Calculated properties

## T′-La2CuO4 [I4/mmm], -2.25% biaxial strain in the (100) plane
GGA-PBEsol results
D(E) averaged from about 0.2 eV below to about 0.2 eV above E_F: 0.186 states/eV per atom
E_strain: 9.475 meV per atom
direction-averaged in-plane stress σ_ip (positive for tension): -5.006 GPa

## CuBe2GaS4 [I-42m]
Boltzmann equation in r²SCAN results
fractional contribution of intermode tunnelling to κ_ph at room temperature from the phonon Boltzmann equation in r2SCAN: 0.77 %
κ_L anisotropy (max/min) at room temperature from the r²SCAN phonon BTE: 1.21
lattice thermal conductivity along the least conductive direction at room temperature (BTE, r2SCAN): 17.57 W m⁻¹ K⁻¹
r2SCAN Boltzmann-equation mean phonon linewidth relative to frequency at room temperature: 0.79 %
average κ_L (r2SCAN, 300 K): 20.1 W m⁻¹ K⁻¹

## monoclinic TiSe₂O₆ [P2₁/c, no. 14]
r²SCAN results
m_e*: 2.00 mₑ

## La2MgGeO6 [R-3]
HSE results
total magnetic moment per atom: 0.00 μ_B/atom

## triclinic C₅H₁₁CuN₃O₃ [P-1, no. 2]
r²SCAN+rVV10 shifted to the HSE06 gap results
refractive index extrapolated to infinite wavelength: 1.65
high-frequency dielectric constant ε_∞: 2.73
refractive index at a wavelength of 589 nm: 1.68
zero-frequency electronic birefringence Δn(0): 0.268
optical anisotropy Δn (589 nm): 0.297
Abbe value: 37

## SnS2 [Fd-3m], P on S's site
r²SCAN with HSE06 band edges results
remark: further charges may be stable
0–0 transition energy for hole capture starting from charge state -1: 1.22 eV
structural relaxation energy after a defect of charge -1 captures a hole: 0.40 eV
mean phonon energy ħω for hole capture at q = -1: 22 meV
lower-bound estimate of the Huang–Rhys parameter S for hole trapping in charge state -1: 17.8
classical barrier for nonradiative hole capture in charge state -1: 0.42 eV
emission maximum assuming radiative hole capture by a center of charge -1: 0.82 eV

## Sr2CoTaO6 [C2/m]
r²SCAN+U results
average Bader volume of Sr: 15.2 Å3
average Bader volume of Co: 7.0 Å3
average Bader volume of Ta: 8.7 Å3
average Bader volume of O: 11.9 Å3

## monoclinic V₂MgS₆ [C2/m, no. 12]
SOGGA11-X results
calculated minimum direct energy gap: 3.307 eV

## MgZnCoF6 [P-31c]
r²SCAN+U results
G-modulus: 45.3 GPa
Young modulus: 119 GPa
lateral contraction ratio ν: 0.31
crystallographic density D_x: 4.35 g cm⁻³
bulk modulus: 103 GPa
universal anisotropy factor A_U: 0.48

## glassy Si₀.₇₄P₀.₂₆Ox
r²SCAN+rVV10 results
remark: a learned potential made the glass; the cells have voids; this method failed its lab check; its conductivities tend to be low
thermal conductivity at room temperature from Allen-Feldman theory: 0.823 W m⁻¹ K⁻¹
thermal diffusivity α at room temperature: 0.488 mm²/s

## orthorhombic HfSb₃ [Cmcm, no. 63]
LDA results
average volume per atom: 23.8 Å³ per atom

## In2USnTe4 [P2/m]
r²SCAN+rVV10 results
N(E_F): 0.44 per eV per atom

## HfPdSi [Pnma]
HSE06 + SOC results
undoped c-axis Seebeck coefficient at room temperature: 14 μV/K
undoped c-axis Seebeck coefficient at 600 K: 1 μV/K
undoped c-axis Seebeck coefficient at 900 K: -14 μV/K

## rhombohedral AlCo₈Y₃ [R3m, no. 160]
r²SCAN results
Co–Co nearest-neighbor distance: 2.41 angstrom
distance between the nearest yttrium and cobalt atoms: 2.80 angstrom
distance between the nearest cobalt and aluminum atoms: 2.82 angstrom

## rhombohedral tantalum diselenide [R-3m, no. 166]
r²SCAN, from the optical spectrum results
plasma frequency of the conduction electrons: 4.39 eV
measured: TaSe2 (P63/mmc): plasma energy = 0.746 eV (single crystal, along c, polarised reflectivity)

## tetragonal Cu₂KSe₂ [I4/mmm, no. 139]
r²SCAN+rVV10 results
average volume per atom: 20.9 Å³ per atom
measured: Cu2KSe2 (Fmmm): volume = 21.91 Å³/atom (diffraction)

## monoclinic BeLiN [P2₁/c, no. 14], ion: Li, by: vacancy, directions: 1
a learned potential (on structures that it relaxed and DFT didn't) results
activation energy for lithium migration by the vacancy mechanism along the most favourable path, from a machine-learned interatomic potential: 0.41 eV

## orthorhombic AlScSr₂S₅ [Cmc2₁, no. 36], positive charge carriers (holes)
HSE06 + SOC results
maximum power factor divided by relaxation time at room temperature: 5.9 ×10¹⁰ W/(m K² s)
maximum power factor divided by relaxation time at 600 K: 15 ×10¹⁰ W/(m K² s)
maximum power factor divided by relaxation time at 900 K: 24 ×10¹⁰ W/(m K² s)

## tetragonal Zn₂HgMg₂Se₅ [I-4m2, no. 119]
r²SCAN + SOC results
n_i at 900 K: 7.8e+15 per cm³

## diamond cubic silicon [Fd-3m, no. 227], Sb_{Si}–Oᵢ pair
HSE results
pairing energy (Sb_{Si}⁺ + Oᵢ⁰ → (Sb_{Si}–Oᵢ)⁺, > 0 is attractive): -0.03 eV

## corundum-type chromia
GGA-PBEsol results
largest local moment: 2.11 Bohr magnetons
volume magnetization μ_0M: 0.00 T
energy by which FM order is favored over the best competing order: -166 meV per magnetic atom
measured: ordered moment = 2.8 μB (for Cr, 4.2 K)

## orthorhombic AlNiY [Pnma, no. 62]
r²SCAN results
G-modulus: 37.9 GPa
Young modulus: 101 GPa
lateral contraction ratio ν: 0.33
crystallographic density D_x: 5.36 g cm⁻³
bulk modulus: 98.9 GPa
universal anisotropy factor A_U: 0.76

## orthorhombic C₁₀H₄F₂O₂Se [Pnma, no. 62]
HSE06+D3 results
calculated minimum direct energy gap: 4.413 eV
hole effective mass m_h* harmonically averaged over directions: 8.587 mₑ

## NaGaSnN2 [P63mc], (10-10) surface
r²SCAN results
surface energy: 1.38 J/m^2